Values from experiment

[measured] CsHgCl3 (E2_1 (perovskite type), Pm-3m, Z = 1): cell volume V = 161.9 Å³, or 32.38 Å³ per atom
[measured] YVO4 (I41/amd, 24 atoms per cell, diffraction): cell volume V = 318.7 Å³, or 13.28 Å³ per atom
[measured] NaMnO2 (Pmmn, Z = 2, diffraction): cell volume V = 86.71 Å³, or 10.84 Å³ per atom
[measured] NiH14SO11 (P212121, Z = 4, diffraction): cell volume V = 967.5 Å³, or 8.96 Å³ per atom